Laboratory data

Researchers measured Al2SiO5 (Pnma, Z = 4, diffraction) and found that its unit cell volume is 331.8 Å³, or 10.37 Å³ per atom. When ZrMn2 (C14, P63/mmc, Z = 4) is measured, the unit cell volume is 180.7 Å³, or 15.05 Å³ per atom. When CsLaS2 (R-3m, hexagonal axes, 12 atoms per cell) is measured, the unit cell volume is 386.3 Å³, or 32.19 Å³ per atom. When Y2Ge2O7 (P41212, Z = 4, powder X-ray diffraction) is measured, the unit cell volume is 572.7 Å³, or 13.02 Å³ per atom. When K2RuNCl5O (Pnma, 40 atoms per cell, 100 K, diffraction) is measured, the unit cell volume is 927 Å³, or 23.17 Å³ per atom. When Ba5In4Te4S7 (Imm2, 40 atoms per cell, 293 K, diffraction) is measured, the unit cell volume is 1257 Å³, or 31.43 Å³ per atom. When Cr (Cr3Si type, Pm-3n, 8 atoms per cell) is measured, the unit cell volume is 96.58 Å³, or 12.07 Å³ per atom. When Ti8Bi9 (tetragonal Ti8Bi9 type, P4/nmm, Z = 2, X-ray diffraction) is measured, the unit cell volume is 778.9 Å³, or 22.91 Å³ per atom.